Band gap: theory against experiment

### M-type hexaferrite PbFe12O19
| source | value | notes |
|---|---|---|
| RPBE | 0.19 eV | calculated |
| DFT (LDA) | 0.00 eV | calculated |
| DFT-r2SCAN | 0.92 eV | calculated |
| DFT-HSE06 | 2.82 eV | calculated |
| DFT-PBE | 0.00 eV | calculated |
| expt. | 2.3 eV | - |

### wurtz-stannite Cu2ZnSiS4
| source | value | notes |
|---|---|---|
| DFT (LDA) | 1.24 eV | calculated |
| DFT-HSE06 | 2.67 eV | calculated |
| DFT-PBE | 1.24 eV | calculated |
| GW (G₀W₀@r2SCAN) | 2.28 eV | calculated |
| PBE0 | 3.35 eV | calculated |
| expt. | 3.25 eV | orthorhombic, wurtzite-derived |
| expt. | 3.04 eV | orthorhombic, wurtzite-derived |
| expt. | 2.99 eV | wurtz-stannite, indirect, E perpendicular to c, extrapolated to 0 K |
| expt. | 2.97 eV | wurtz-stannite, 300 K, indirect |

### U2RhC2 (I4/mmm)
| source | value | notes |
|---|---|---|
| DFT-PBEsol | 0.00 eV | calculated |
| DFT-PBE | 0.00 eV | calculated |
| DFT-r2SCAN | 0.00 eV | calculated |
| optB86b-vdW | 0.00 eV | calculated |
| DFT (LDA) | 0.00 eV | calculated |
| expt. | 0 eV | a metal, no gap |

### Yb2O3 (Ia-3)
| source | value | notes |
|---|---|---|
| DFT-HSE06 | 4.61 eV | calculated |
| DFT-r2SCAN | 0.61 eV | calculated |
| expt. | 5.2 eV | - |

### KCuSnSe3 (C2/c)
| source | value | notes |
|---|---|---|
| DFT-HSE06 | 0.90 eV | calculated |
| r2SCAN+rVV10 | 0.21 eV | calculated |
| expt. | 1.04 eV | - |

### Ti2Ni-type Hf2Co
| source | value | notes |
|---|---|---|
| DFT-r2SCAN | 0.00 eV | calculated |
| DFT (LDA) | 0.00 eV | calculated |
| expt. | 0 eV | E9_3, a metal, no gap |

### Ba (Im-3m)
| source | value | notes |
|---|---|---|
| DFT-PBE | 0.00 eV | calculated |
| DFT-HSE06 | 0.00 eV | calculated |
| DFT-r2SCAN | 0.00 eV | calculated |
| r2SCAN+D4 | 0.00 eV | calculated |
| DFT (LDA) | 0.00 eV | calculated |
| expt. | 0 eV | a metal, no gap |

### BiO(IO3) (Pca21)
| source | value | notes |
|---|---|---|
| DFT-PBE | 2.45 eV | calculated |
| DFT-PBEsol | 2.25 eV | calculated |
| DFT-r2SCAN | 2.89 eV | calculated |
| DFT (LDA) | 2.18 eV | calculated |
| DFT-HSE06 | 3.60 eV | calculated |
| expt. | 3.2 eV | optical gap, powder, indirect, hydrothermal 24 h, 30 nm crystallites, diffuse reflectance Tauc plot |
| expt. | 3.0 eV | powder, UV-vis diffuse reflectance |
| expt. | 3.13 eV | optical gap, orthorhombic, powder, 298 K, indirect, UV-vis diffuse reflectance |
| expt. | 3.17 eV | optical gap, powder, indirect, hydrothermal 72 h, 52 nm crystallites, diffuse reflectance Tauc plot |